Formula; Space group; System; Functional; Remark; Result; measured
Y5Mo2O12; C2/m, #12; -; r2SCAN+U; -; "mean Bader charge (Y) 2.25 e; mean Bader charge (Mo) 2.39 e; mean Bader charge (O) -1.34 e"; -
LaPtIn6; P4/mmm, #123; -; r2SCAN; -; states at Fermi level with spin-orbit coupling 0.28 per eV per atom; -
BaPt(PO4)2; C2/m, #12; -; r2SCAN; -; "energy above hull 0.0 meV/atom; cohesive energy 5.32 eV/atom; density 5.34 g/cm³; formation energy with spin-orbit coupling -2.230 eV/atom"; -
H-type La2Si2O7; P-1; La vacancy, site 2i at 0.24 0.72 0.35; r2SCAN with HSE06 band edges; further charges may be stable; "transition level above valence band (-2/-3) 2.10 eV; transition level below conduction band (-2/-3) 4.74 eV"; -
BaMg2NiIn; P4/mmm; -; r2SCAN; -; net magnetic moment 0.2 μB per atom; -
Ca8Mn15NiSb16; Cm; -; r2SCAN+rVV10; -; calculated band gap 0.0 eV; -
CrFe4Co; P4/mmm, #123; -; r2SCAN; -; "nearest neighbours (Fe–Co) 2.45 Å; nearest neighbours (Cr–Fe) 2.48 Å"; -
Rb6ZnS4; P6_3mc, #186; -; r2SCAN+rVV10 shifted to the HSE06 gap; -; "refractive index at long wavelengths 1.90; electronic permittivity 3.62; refractive index at 589 nm 1.99; birefringence at long wavelengths 0.004; birefringence at 589 nm 0.007; Abbe number 10"; -
CsCl-type potassium iodide; -; -; r2SCAN+rVV10; without LO-TO splitting; highest zone-center phonon frequency 85 cm⁻¹; KI (Fm-3m): highest zone-centre phonon = 101 cm⁻¹ (film, far-infrared transmission)
Zn3BeO4; Pmn21; Be vacancy; HSE06; -; "transition level above valence band (-1/-2) 1.63 eV; transition level below conduction band (-1/-2) 1.86 eV"; -
magnesium tetraborate; Cmcm, #63; -; r2SCAN; -; volume 8 Å³ per atom; -
LaMnSe3; Pnma, #62; -; r2SCAN; -; "nearest neighbours (Mn–Se) 2.53 Å; nearest neighbours (La–Se) 3.11 Å"; -
Al5As3Sb2; Cm, #8; -; revTPSS; -; "calculated widest gap near the Fermi level 1.061 eV; calculated gap between filled and empty levels 1.061 eV"; -
BaCuIrO6; C2; -; r2SCAN; -; distance to the next valence band of its spin 0.04 eV; -
Rb2AgHgF6; Fm-3m; -; r2SCAN; -; states at Fermi level with spin-orbit coupling 0.23 per eV per atom; -
SrAgP; P63/mmc; at 600 K; r2SCAN; -; "lattice thermal conductivity 1.7 W/(m K); isotopically pure lattice thermal conductivity 1.7 W/(m K); lattice thermal conductivity in 100 nm grains 1.5 W/(m K); lattice thermal diffusivity 0.98 mm²/s; isochoric heat capacity 1.75 MJ/(m³ K); heat capacity weighted anharmonic linewidth percent of frequency 3.2"; -
BaCuP2O7; P-1, #2; -; r2SCAN+U; -; "mean field temperature 31 K; Curie Weiss temperature -30 K; magnon bandwidth 16 meV; fastest magnon speed 13 km/s; slowest magnon speed 0.82 km/s"; -
Zr0.625Mn0.375O2; P2_1/c, #14; disordered solid solution; HSE06; The cell didn't keep the structure that is given, since its atoms lie 0.29 Å (rms) from their sites, so its values are those of a distorted form; calculated band gap 2.7 eV; -
Ba2(HF2)(PF6)F2; P-1, #2; -; r2SCAN shifted to the HSE06 gap; -; "refractive index at long wavelengths 1.45; electronic permittivity 2.09; refractive index at 589 nm 1.45; birefringence at long wavelengths 0.037; birefringence at 589 nm 0.038; Abbe number 110"; -
TaWN2; P-6m2; (10-11) surface; r2SCAN; -; surface energy 2.1 J/m²; -
A15 tungsten; -; Mg_W defect (12-fold site), 1 in 32; TPSS; -; density of states within about 0.4 eV of the Fermi level 0.486 states/eV per atom; -
SrPdIn4; Cmcm, #63; dilute-limit Al incorporation; r2SCAN; "it replaces In; with a chemical potential of -0.16 eV for the replaced atom"; heat of solution from its element -0.07 eV; -
CaZnAs; C2/m, #12; -; PET-MAD-S 1.6+D3(BJ) (machine-learned potential); -; volume 22 Å³ per atom; -
MoFe2Rh; I4/mmm; -; r2SCAN; doubtful; lowest optical phonon at the zone centre (negative if imaginary) 142.3 cm⁻¹; -
wurtzite aluminum antimonide; -; at 300 K; r2SCAN+rVV10; -; "lattice thermal conductivity (a) 46 W/(m K); lattice thermal conductivity (b) 46 W/(m K); lattice thermal conductivity (c) 44 W/(m K)"; "AlSb (F-43m): thermal conductivity = 57 W/(m K) (300 K, handbook value); AlSb (zincblende, F-43m): thermal conductivity = 0.56 W/(cm K) (300 K)"
Hf2ZrPd4As4; Pm; -; r2SCAN; -; elastic constant (C46) 0.6 GPa; -
Rb3ReF8; P6_3mc, #186; -; HSE06; -; calculated band gap 3.7 eV; -
Ba4Am3O10; I4/mmm, #139; -; r2SCAN; -; calculated whole band gap of the insulating spin 4.26 eV; -
ZrTi4Co; P4/mmm; -; PBEsol; -; bulk modulus 126 GPa; -
YFe2Ga2C; P4/mmm; +3% biaxial strain in the (001) plane; SOGGA; -; "density of states within about 0.2 eV of the Fermi level 0.837 states/eV per atom; energy relative to the unstrained cell 28.68 meV/atom; mean in-plane stress, positive in tension 10.83 GPa"; -
Ta3Pd2; I4/mmm, #139; +1% biaxial strain in the (001) plane; HSE06; -; lowest optical phonon at the zone centre (negative if imaginary) 99.13 cm⁻¹; -
Ca2La3Sb3O14; R-3m; at 300 K; r2SCAN; -; "lattice thermal conductivity (a) 3.1 W/(m K); lattice thermal conductivity (b) 3.1 W/(m K); lattice thermal conductivity (c) 3.0 W/(m K)"; -